DFT results

1. Ag1 O4 P1 Zn1 in P21/c: r2SCAN (remark: without LO-TO splitting) highest zone-center phonon frequency 1090 cm⁻¹
2. O7 Sb2 Zn2 in C2/m: SevenNet-0 (machine-learned potential) (remark: without LO-TO splitting) highest zone-center phonon frequency 850 cm⁻¹
3. Al4 La1 Mg1 in F-43m: r2SCAN (remark: without LO-TO splitting) highest zone-center phonon frequency 359 cm⁻¹
4. Nb5 Ta1 in Cmmm, at the lattice parameters of TaMo5: HISS (remark: without LO-TO splitting) highest zone-center phonon frequency 264 cm⁻¹
5. Ni1 Ti2 in I4/mmm: HSE06 (remark: without LO-TO splitting) highest zone-center phonon frequency 344 cm⁻¹
6. Li2 S2 Se2 Si1 Zn1 in C2: HSE06 (remark: without LO-TO splitting) highest zone-center phonon frequency 521 cm⁻¹
7. trirutile Ta2VO6: r²SCAN+U (remark: without LO-TO splitting) highest zone-center phonon frequency 850 cm⁻¹
8. S in Cmme: rVV10 (remark: doubtful: it relaxed to a cell whose proportions differ from the given one's by over 8%; without LO-TO splitting) highest zone-center phonon frequency 698 cm⁻¹ [expt.: S (Fddd): highest zone-centre phonon = 477 cm⁻¹ (the highest of the modes with A_g symmetry, below 20 K, by vibrational spectroscopy)]
9. PSCl in P3m1: HSE06+D3(BJ) (remark: without LO-TO splitting) highest zone-center phonon frequency 467 cm⁻¹
10. A15 Ta3Au, +1% (001) biaxial strain: r2SCAN (remark: without LO-TO splitting) highest zone-center phonon frequency 224 cm⁻¹
11. Cu1 Rh1 Sc1 Zr1 in F-43m, +2.25% (001) biaxial strain: HSE06 (remark: without LO-TO splitting) highest zone-center phonon frequency 247 cm⁻¹
12. tetragonal MnCuAs: r2SCAN (remark: without LO-TO splitting) highest zone-center phonon frequency 231 cm⁻¹
13. Ag2 In1 S1 Sc1 Se3 in P1: PBEsol (remark: without LO-TO splitting) highest zone-center phonon frequency 342 cm⁻¹
14. Cu1 Mg1 Rh1 Sn1 in F-43m: r2SCAN (remark: without LO-TO splitting) highest zone-center phonon frequency 265 cm⁻¹
15. Ba1 Cu2 P2 in P4/nmm: r2SCAN (remark: without LO-TO splitting) highest zone-center phonon frequency 276 cm⁻¹
16. orthorhombic LaTaO4, -3% (100) biaxial strain: PET-MAD-S 1.6 (machine-learned potential) (remark: without LO-TO splitting) highest zone-center phonon frequency 836 cm⁻¹ [expt.: unstrained LaTaO4 (P21/c): highest zone-centre phonon = 832 cm⁻¹ (polycrystal, 97.5% dense, infrared reflectivity fit)]
17. In2 P1 Sb1 in R3m: PBEsol (remark: without LO-TO splitting) highest zone-center phonon frequency 305 cm⁻¹
18. Au1 Ba2 Cu1 in P4/mmm: PET-MAD-S 1.6 (machine-learned potential) (remark: without LO-TO splitting) highest zone-center phonon frequency 115 cm⁻¹
19. As4 Ga2 In3 Sb1 in R3m: PET-OMAD-S (machine-learned potential) (remark: without LO-TO splitting) highest zone-center phonon frequency 248 cm⁻¹
20. Ga1 S1 in C2/m: r²SCAN+rVV10 (remark: without LO-TO splitting) highest zone-center phonon frequency 376 cm⁻¹ [expt.: Ga1 S1 (layered hexagonal, P63/mmc): highest zone-centre phonon = 359 cm⁻¹ (Raman spectroscopy)]
21. Br5 K1 Na4 in R-3m: PET-MAD-S 1.6 (machine-learned potential) (remark: without LO-TO splitting) highest zone-center phonon frequency 206 cm⁻¹
22. B2 Mo3 in P4/mbm: r2SCAN (remark: without LO-TO splitting) highest zone-center phonon frequency 625 cm⁻¹
23. Ge1 Pt2 Zn2 in P-3m1: SevenNet-0 (machine-learned potential) (remark: without LO-TO splitting) highest zone-center phonon frequency 176 cm⁻¹
24. SrSn2O3 in Pcca: r²SCAN+rVV10 (remark: without LO-TO splitting) highest zone-center phonon frequency 560 cm⁻¹
25. CdZn3O4 in P-4m2, +1% uniaxial strain along [001], other dimensions held: r2SCAN (remark: without LO-TO splitting) highest zone-center phonon frequency 535 cm⁻¹
26. Ba3 La1 O4 in Pmn21: r2SCAN (remark: has imaginary modes; without LO-TO splitting) highest zone-center phonon frequency 441 cm⁻¹
27. B2 NiMn in Pm-3m, uniaxially strained by +4.5% along [001], zero transverse strain: BLYP (remark: without LO-TO splitting) highest zone-center phonon frequency 194 cm⁻¹
28. B1 In2 N1 P2 in Cm, -0.75% axial strain in the [001] direction: HSE06 (remark: without LO-TO splitting) highest zone-center phonon frequency 946 cm⁻¹
29. Ag1 Br6 Ca2 Li1 in R3, +1.5% axial strain in the [1-100] direction: PBEsol (remark: without LO-TO splitting) highest zone-center phonon frequency 235 cm⁻¹
30. Al1 Ga4 N5 in I-4: PBEsol (remark: without LO-TO splitting) highest zone-center phonon frequency 696 cm⁻¹
31. MnSe2I12 in C2/m: r²SCAN+U+rVV10 (remark: has imaginary modes; without LO-TO splitting) highest zone-center phonon frequency 190 cm⁻¹
32. Ag2 Cu1 Rb1 S2 in I4/mmm: PBEsol+D3(BJ) (remark: without LO-TO splitting) highest zone-center phonon frequency 454 cm⁻¹